NaCl-type ThS / vdW-DF3-opt2 / cell length a 5.693 Å; vs measured: a = 5.67 Å (NaCl type)
GaAl4N5 in Cm, #8 / HSE06 / cell length a 10.30 Å / b-axis lattice constant 3.107 Å / lattice constant c 7.606 Å
Zn3In2S6 in P3m1, #156 / LDA / cell length a 3.805 Å / lattice constant c 17.922 Å; vs measured: a = 3.87, c = 18.9 Å (diffraction)
Ru2CuAl3 in P4/mmm, #123 / r²SCAN / cell length a 3.039 Å / lattice constant c 8.583 Å / ρ 7.263 g/cc / mean nearest-neighbour (NN) spacing 2.544 Å / average bond length from Ru to its 14 closest atoms 2.747 Å
2H delafossite AgAlO2, uniaxially strained by +2% along [0001] / r²SCAN / cell length a 2.872 Å / lattice constant c 12.51 Å / ρ 6.205 g/cc / mean nearest-neighbour (NN) spacing 1.980 Å / minimum distance from Al to its nearest neighbors 1.922 Å / largest Al–ligand distance in the first coordination shell 1.922 Å; vs measured: unstrained AgAlO2 (P63/mmc): a = 2.896, c = 12.219 Å (structure determination)
Hf2PtSi2 in P4/mbm / r²SCAN / cell length a 6.344 Å / lattice constant c 4.056 Å / ρ 12.37 g/cc / mean nearest-neighbour (NN) spacing 2.512 Å / shortest nearest-neighbor distance 2.334 Å
BaSnCuSe3 in P21/m / r²SCAN / cell length a 8.910 Å / b-axis lattice constant 4.192 Å / lattice constant c 9.076 Å / ρ 5.666 g/cc / mean nearest-neighbour (NN) spacing 2.716 Å / β (conventional cell) 105.8 deg
PtAu3 in C2/m, #12, (001) biaxial strain, ε = -2.4% / r²SCAN / cell length a 9.277 Å / b-axis lattice constant 2.869 Å / lattice constant c 5.108 Å / ρ 19.45 g/cc / mean nearest-neighbour (NN) spacing 2.815 Å / minimum distance from Pt to its nearest neighbors 2.825 Å
paramelaconite (Cu4O3) / r²SCAN (remark: in a magnetic state that probably isn't this functional's lowest, since another run in it finds one of lower formation energy) / cell length a 5.835 Å / lattice constant c 9.821 Å; vs measured: a = 5.84, c = 9.93 Å (paramelaconite, tetragonal)
orpiment (As2S3) in P21/c, #14 / HSE06+D3 / cell length a 4.104 Å / b-axis lattice constant 9.326 Å / lattice constant c 12.071 Å / unit cell parameter beta 109.42 deg; vs measured: a = 4.22, b = 9.57, c = 11.46 Å (monoclinic layered orpiment, powder XRD, on the paper's own axes)
TaV2Si6 in C222, #21, external pressure of 7.5 GPa / r²SCAN / cell length a 4.591 Å / b-axis lattice constant 7.884 Å / lattice constant c 6.338 Å / ρ 6.534 g/cc / mean nearest-neighbour (NN) spacing 2.461 Å / minimum distance from Ta to its nearest neighbors 2.557 Å
Cu6MoO8 in Pm-3, #200, nitrogen on the oxygen site, 1 in every 16 substituted / r²SCAN / cell length a 5.430 Å / ⟨dNN⟩ (dopant site, 4-fold coordination) 1.931 Å / change in cell volume per atom -0.140 %
TiVCr2N4 in Pmm2, #25, external pressure of 3 GPa / GGA-PBEsol (remark: doubtful) / cell length a 2.944 Å / b-axis lattice constant 4.093 Å / lattice constant c 5.692 Å / ρ 6.267 g/cc / mean nearest-neighbour (NN) spacing 2.025 Å / minimum distance from Cr to its nearest neighbors 2.004 Å
zabuyelite (Li2CO3) in C2/c, #15 / GGA-PBEsol / cell length a 8.328 Å / b-axis lattice constant 4.980 Å / lattice constant c 6.166 Å / unit cell parameter beta 114.32 deg; vs measured: a = 8.361, b = 4.977, c = 6.196 Å (298 K, neutron powder diffraction, on the paper's own axes)
ScHf2VC4 in P2/m, -3% biaxial strain in the (010) plane / r²SCAN / cell length a 5.326 Å / b-axis lattice constant 3.253 Å / lattice constant c 5.382 Å / ρ 9.441 g/cc / mean nearest-neighbour (NN) spacing 2.161 Å / minimum distance from C to its nearest neighbors 2.098 Å
Bi2CN17 in P1, #1, small pair separation / r2SCAN+D3(BJ) / cell length a 7.491 Å / b-axis lattice constant 8.862 Å / lattice constant c 9.982 Å / shortest C···C pair distance d_min 1.339 Å